Simulation summary

Zr2SeS2 (C2/m)
functional: r2SCAN
computed band gap: 0.0 eV

MgZrF6 (R-3)
functional: r2SCAN0
computed band gap: 10.6 eV

W2CrB4 (Immm)
functional: r2SCAN
density: 11.76 g/cm³
cohesive energy: 6.65 eV/atom
states at Fermi level: 0.36 per eV per atom

Ca2ZnN2 (I4/mmm), +0.8% biaxial strain in the (001) plane
functional: PET-MAD-S 1.6 (machine-learned potential)
volume: 16 Å³/atom
measured: unstrained Ca2ZnN2 (I4/mmm): volume 16.26 Å³/atom (diffraction)